VASP (PBEsol) predicts that GaSe, doped with 10^18 cm⁻³ Mg, grown at 800 °C with anion share 1 has a log₁₀ of the valence-band hole concentration in cm⁻³ of 17.80.
r²SCAN gives NaBa3Ge4 (Pmm2) a magnetic moment per atom of 0.0 Bohr magnetons per atom.
PBEsol predicts that calcite-type BO3Sc (R-3c) (at 1.5 gigapascals) has a lowest zone-center optical phonon frequency (negative if imaginary) of 172.8 cm^-1, a mean κ_lat (T = 300 K) of 15.70 W m-1 K-1, a phonon thermal conductivity perpendicular to the c-axis at 300 K of 16.25 W m-1 K-1, a lattice thermal conductivity parallel to c (300 K) of 14.60 W m-1 K-1 and an isotropic average of the lattice thermal conductivity tensor at 300 K in the absence of isotopic disorder of 15.82 W m-1 K-1. Experimentally, BO3Sc (R-3c) at ambient pressure has a thermal conductivity of 23 W/(m K) (along c, 300 K, absolute steady-state longitudinal heat flow).
PBEsol predicts that cubic CsI4Na3 (Pm-3m) has an electron effective mass m* of 0.30 m₀.